Compound  Space group  Method  Remark  Result  measured
RbTlY2S4  P-6m2  r2SCAN+rVV10 shifted to the HSE06 gap  -  long-wavelength refractive index 2.35; electronic contribution to the dielectric constant 5.50; 589 nm refractive index 2.48; optical birefringence (λ → ∞) 0.005; birefringence (λ = 589 nm) 0.006; Abbe's number 14  -
Cs2Cu2PaS4  C2/m  r2SCAN+rVV10 shifted to the HSE06 gap  -  long-wavelength refractive index 2.62; electronic contribution to the dielectric constant 6.84; 589 nm refractive index 1.93; optical birefringence (λ → ∞) 0.635; birefringence (λ = 589 nm) 1.268; E_onset (direct absorption, α = 1/μm) 1.63 eV  -
BaGa2I8  C2/m  r2SCAN+rVV10 shifted to the HSE06 gap  -  long-wavelength refractive index 2.05; electronic contribution to the dielectric constant 4.21; 589 nm refractive index 2.15; optical birefringence (λ → ∞) 0.064; birefringence (λ = 589 nm) 0.074; Abbe's number 13  -
akimotoite (magnesium metasilicate)  R-3  r2SCAN shifted to the HSE06 gap  -  long-wavelength refractive index 1.70; electronic contribution to the dielectric constant 2.88; 589 nm refractive index 1.71; optical birefringence (λ → ∞) 0.011; birefringence (λ = 589 nm) 0.011; Abbe's number 95  MgSiO3 (Pbca): electronic permittivity 2.69 (along b, 60 K, polarised infrared reflectance); MgSiO3 (enstatite): refractive index 1.65 (approximate average index); MgSiO3 (enstatite, Pbca): size of the birefringence 0.01 (at 589 nm)
scandium phosphate  Cmcm  r2SCAN shifted to the HSE06 gap  -  long-wavelength refractive index 1.74; electronic contribution to the dielectric constant 3.02; 589 nm refractive index 1.76; optical birefringence (λ → ∞) 0.088; birefringence (λ = 589 nm) 0.095; Abbe's number 53  -
YCrSeO6  P-31c  r2SCAN+U shifted to the HSE06 gap  -  long-wavelength refractive index 1.98; electronic contribution to the dielectric constant 3.94; 589 nm refractive index 2.03; optical birefringence (λ → ∞) 0.103; birefringence (λ = 589 nm) 0.120; Abbe's number 33  -
Li8Sb2S  Immm  r2SCAN shifted to the HSE06 gap  -  long-wavelength refractive index 2.64; electronic contribution to the dielectric constant 6.98; 589 nm refractive index 3.05; optical birefringence (λ → ∞) 0.092; birefringence (λ = 589 nm) 0.394; E_onset (direct absorption, α = 1/μm) 1.96 eV  -
triclinic silver dimolybdate  -  r2SCAN shifted to the HSE06 gap  -  long-wavelength refractive index 2.38; electronic contribution to the dielectric constant 5.65; 589 nm refractive index 2.54; optical birefringence (λ → ∞) 0.164; birefringence (λ = 589 nm) 0.237; Abbe's number 9.2  -
ordered Na0.5Li0.5ZnF3  C2/c  r2SCAN shifted to the HSE06 gap  -  long-wavelength refractive index 1.38; electronic contribution to the dielectric constant 1.89; 589 nm refractive index 1.38; optical birefringence (λ → ∞) 0.011; birefringence (λ = 589 nm) 0.012; Abbe's number 84  -
C11H9N5O6  P-1  r2SCAN+rVV10 shifted to the HSE06 gap  -  long-wavelength refractive index 1.86; electronic contribution to the dielectric constant 3.46; 589 nm refractive index 1.95; optical birefringence (λ → ∞) 0.566; birefringence (λ = 589 nm) 0.675; E_onset (direct absorption, α = 1/μm) 2.73 eV  -
Li3MnV(P2O7)2  P1  r2SCAN+U shifted to the HSE06 gap  -  long-wavelength refractive index 1.62; electronic contribution to the dielectric constant 2.62; 589 nm refractive index 1.64; optical birefringence (λ → ∞) 0.044; birefringence (λ = 589 nm) 0.055; Abbe's number 43  -
barium indate  Pmm2  r2SCAN shifted to the HSE06 gap  -  long-wavelength refractive index 2.05; electronic contribution to the dielectric constant 4.22; 589 nm refractive index 2.17; optical birefringence (λ → ∞) 0.040; birefringence (λ = 589 nm) 0.066; E_onset (direct absorption, α = 1/μm) 2.55 eV  -
C24H26Cr  P-1  r2SCAN+rVV10 shifted to the HSE06 gap  -  long-wavelength refractive index 1.87; electronic contribution to the dielectric constant 3.51; 589 nm refractive index 1.95; optical birefringence (λ → ∞) 0.363; birefringence (λ = 589 nm) 0.668; E_onset (direct absorption, α = 1/μm) 2.07 eV  -
La2O3  R-3  r2SCAN shifted to the HSE06 gap  -  long-wavelength refractive index 1.94; electronic contribution to the dielectric constant 3.78; 589 nm refractive index 1.98; optical birefringence (λ → ∞) 0.055; birefringence (λ = 589 nm) 0.058; Abbe's number 35  La2O3 (P-3m1): refractive index 2, electronic permittivity 4 (refractive index squared)
La6CmO12  R-3  r2SCAN shifted to the HSE06 gap  -  long-wavelength refractive index 2.20; electronic contribution to the dielectric constant 4.86; 589 nm refractive index 2.45; optical birefringence (λ → ∞) 0.028; birefringence (λ = 589 nm) 0.095; E_onset (direct absorption, α = 1/μm) 1.90 eV  -
Rb2PtBr2F4  I4/mmm  r2SCAN shifted to the HSE06 gap  -  long-wavelength refractive index 1.83; electronic contribution to the dielectric constant 3.35; 589 nm refractive index 1.91; optical birefringence (λ → ∞) 0.442; birefringence (λ = 589 nm) 0.576; E_onset (direct absorption, α = 1/μm) 3.83 eV  -
K2NdP2S7  P21/c  r2SCAN+rVV10 shifted to the HSE06 gap  -  long-wavelength refractive index 2.17; electronic contribution to the dielectric constant 4.69; 589 nm refractive index 2.25; optical birefringence (λ → ∞) 0.109; birefringence (λ = 589 nm) 0.129; Abbe's number 18  -
TlSrBr2Cl  Cmcm  r2SCAN+rVV10 shifted to the HSE06 gap  -  long-wavelength refractive index 1.90; electronic contribution to the dielectric constant 3.60; 589 nm refractive index 1.95; optical birefringence (λ → ∞) 0.017; birefringence (λ = 589 nm) 0.019; Abbe's number 26  -
tin monoselenide  Cmcm  r2SCAN+rVV10 shifted to the HSE06 gap  -  long-wavelength refractive index 3.16; electronic contribution to the dielectric constant 9.96; 589 nm refractive index 4.22; optical birefringence (λ → ∞) 1.075; birefringence (λ = 589 nm) 2.761; E_onset (direct absorption, α = 1/μm) 1.62 eV  SnSe (Pnma): refractive index 3.595 (long-wavelength limit, n infinity), electronic permittivity 18 (single crystal, along b, 295 K, far-infrared reflectance)
Cs3K2CuP2  R-3m  r2SCAN+rVV10 shifted to the HSE06 gap  -  long-wavelength refractive index 2.44; electronic contribution to the dielectric constant 5.94; 589 nm refractive index 2.99; optical birefringence (λ → ∞) 0.172; birefringence (λ = 589 nm) 0.487; E_onset (direct absorption, α = 1/μm) 2.12 eV  -
Cs2UCl4F2  P-1  r2SCAN+U shifted to the HSE06 gap  -  long-wavelength refractive index 1.63; electronic contribution to the dielectric constant 2.67; 589 nm refractive index 1.65; optical birefringence (λ → ∞) 0.066; birefringence (λ = 589 nm) 0.073; Abbe's number 47  -
KInVCl6  P-31c  r2SCAN+U+rVV10 shifted to the HSE06 gap  -  long-wavelength refractive index 1.75; electronic contribution to the dielectric constant 3.05; 589 nm refractive index 1.79; optical birefringence (λ → ∞) 0.054; birefringence (λ = 589 nm) 0.079; Abbe's number 19  -
KTl2PaS4  P2/m  r2SCAN shifted to the HSE06 gap+SOC  -  long-wavelength refractive index 2.55; electronic contribution to the dielectric constant 6.49; 589 nm refractive index 2.84; optical birefringence (λ → ∞) 0.306; birefringence (λ = 589 nm) 0.499; E_onset (direct absorption, α = 1/μm) 2.19 eV  -
tetragonal Ba2YCu3O6  -  r2SCAN shifted to the HSE06 gap  -  long-wavelength refractive index 2.18; electronic contribution to the dielectric constant 4.77; 589 nm refractive index 2.31; optical birefringence (λ → ∞) 0.327; birefringence (λ = 589 nm) 0.436; E_onset (direct absorption, α = 1/μm) 2.96 eV  -
MgAlCrO4 spinel  Imma  r2SCAN+U shifted to the HSE06 gap  -  long-wavelength refractive index 1.83; electronic contribution to the dielectric constant 3.34; 589 nm refractive index 1.85; optical birefringence (λ → ∞) 0.055; birefringence (λ = 589 nm) 0.061; Abbe's number 47  -
double perovskite barium holmium niobate  -  r2SCAN shifted to the HSE06 gap  4f levels left out  long-wavelength refractive index 2.06; electronic contribution to the dielectric constant 4.23; 589 nm refractive index 2.10; Abbe's number 31; E_onset (direct absorption, α = 1/μm) 4.72 eV; calculated blueshift of the absorption onset from the bandgap 0.22 eV  -
Fe2InBr8  Cm  r2SCAN+U+rVV10 shifted to the HSE06 gap  -  long-wavelength refractive index 2.07; electronic contribution to the dielectric constant 4.29; 589 nm refractive index 2.09; optical birefringence (λ → ∞) 0.186; birefringence (λ = 589 nm) 0.293; E_onset (direct absorption, α = 1/μm) 1.65 eV  -
lithium borocarbide  P63/mmc  r2SCAN shifted to the HSE06 gap  -  long-wavelength refractive index 3.05; electronic contribution to the dielectric constant 9.31; 589 nm refractive index 4.98; optical birefringence (λ → ∞) 0.457; birefringence (λ = 589 nm) 1.531; E_onset (direct absorption, α = 1/μm) 1.94 eV  -
AuGeP  R3m  r2SCAN shifted to the HSE06 gap  -  long-wavelength refractive index 3.31; electronic contribution to the dielectric constant 10.9; 589 nm refractive index 3.98; optical birefringence (λ → ∞) 0.260; birefringence (λ = 589 nm) 0.089; E_onset (direct absorption, α = 1/μm) 1.90 eV  -
NaPtNpO6  P-31c  r2SCAN shifted to the HSE06 gap  -  long-wavelength refractive index 2.31; electronic contribution to the dielectric constant 5.32; 589 nm refractive index 2.49; optical birefringence (λ → ∞) 0.406; birefringence (λ = 589 nm) 0.526; E_onset (direct absorption, α = 1/μm) 2.43 eV  -
LaTa3O9  C2/m  r2SCAN shifted to the HSE06 gap  -  long-wavelength refractive index 2.09; electronic contribution to the dielectric constant 4.38; 589 nm refractive index 2.15; optical birefringence (λ → ∞) 0.008; birefringence (λ = 589 nm) 0.011; Abbe's number 27  -
Zn3(HPO4)(SeO3)2·H2O  P-1  r2SCAN shifted to the HSE06 gap  -  long-wavelength refractive index 1.74; electronic contribution to the dielectric constant 3.04; 589 nm refractive index 1.76; optical birefringence (λ → ∞) 0.059; birefringence (λ = 589 nm) 0.062; Abbe's number 49  -